GGA-PBEsol predicts that NaPd4P2 (Cmmm) has a mass per unit volume of 7.87 g/cm^3 and a DOS at the Fermi level of 0.37 per eV per atom.

GGA-PBEsol predicts that cubic BaF2 (Fm-3m) (at 4 GPa) has an atomic volume of 18.2 Å3/atom. Experiment gives BaF2 (Fm-3m) at ambient pressure a volume of 19.86 Å³/atom (diffraction).

r2SCAN+D4 gives C3O3N3Br3 (Cm) an atomic volume of 17.1 Å3/atom.

GGA-PBE predicts that Li2BeCl4 (Ama2) has a mass per unit volume of 1.68 g/cm^3 and a cohesive energy of 3.46 eV per atom.

r²SCAN predicts that ZrBe2 (I4_1/amd) has a formation energy of -0.14 eV per atom.

GGA-PBE predicts that BaPb2Sn3O9 (P4/mmm) (+1% biaxial strain in the (001) plane) (remark: doubtful) has a hole effective mass (harmonic mean over directions) of 1.624 m0.

r²SCAN gives CaZnN (P4/nmm) a formation energy of -0.59 eV per atom.

r²SCAN predicts that PaGe2Si (P4_2/mmc) has an atomic volume of 18.6 Å3/atom.

GGA-PBE predicts that LiCrV2O6 (C2/c) has a calculated E_gap of 0.00 eV.

r²SCAN predicts that Mo5Ge3C (P6_3/mcm) has a mass per unit volume of 9.34 g/cm^3, an energy above the convex hull of competing phases of 78 meV/atom, a cohesive energy of 5.34 eV per atom and a DOS at the Fermi level of 0.65 per eV per atom.

r²SCAN gives B11 TiAg (P4/nmm) (remark: doubtful) a ⟨vF⟩ of 4.115 10⁵ m/s.

r2SCAN, of the electrons alone, at long wavelengths predicts that ZrVO3(PO4) (R-3) has a RI of 1.774 and a refractive index anisotropy (Δn) of 0.003.

GGA-PBEsol gives Cd2PbS3 (I-4m2) (remark: doubtful) a hole effective mass (harmonic mean over directions) of 0.491 m0.

r²SCAN predicts that vacancy-ordered double perovskite cesium hafnium iodide has a mass per unit volume of 4.878 g/cm^3, an average distance from each atom to its closest neighbor of 3.143 Å, an a-axis length of 11.80 Å and a mean bond length between the Hf site and its 6 nearest neighbours of 2.848 Å. In the lab, it shows a = 11.609 Å (K2PtCl6 type).

r²SCAN predicts that KGeSiH (C2/m) has a mass per unit volume of 2.81 g/cm^3, an energy above the convex hull of competing phases of 12 meV/atom and a cohesive energy of 3.11 eV per atom.

PBE+D3(BJ) predicts that a sheet of InTe (P63/mmc) (1 layer) has a cleavage energy of 0.30 J/m2.

r2SCAN+rVV10 gives LiSrGaN2 (P2_1/c) a formation energy of -0.80 eV per atom.

r²SCAN gives WReIrB6 (Cm) a magnetization M of 0.00 μB/atom.

r2SCAN+rVV10 predicts that Na4In2H (Cmmm) has an atomic volume of 23.5 Å3/atom.

r²SCAN gives MoRhP (P-62m) a mass per unit volume of 9.36 g/cm^3, an energy above the convex hull of competing phases of 37 meV/atom, a cohesive energy of 5.44 eV per atom and a DOS at the Fermi level of 0.37 per eV per atom.

r²SCAN predicts that MgW2O6 (P42/mnm) has an atomic volume of 10.9 Å3/atom.

GGA-PBEsol gives gallium fluoride (R-3c) (remark: doubtful) a c of 13.13 Å and an average distance from each atom to its closest neighbor of 1.900 Å. Experiment gives GaF3 (R-3c) a = 5.012, c = 12.99 Å (293 K, diffraction).

r2SCAN with independent particles and HSE06's gap, at 589 nm gives KAgMg2F6 (P4/mmm) a birefringence Δn at 589 nm for a photon energy below the direct gap of 0.002 and a refractive index n at 589 nm (below the direct band gap) of 1.49.

PET-OMAD-S (machine-learned potential) gives WVN2 (P-6m2) an atomic volume of 9.3 Å3/atom.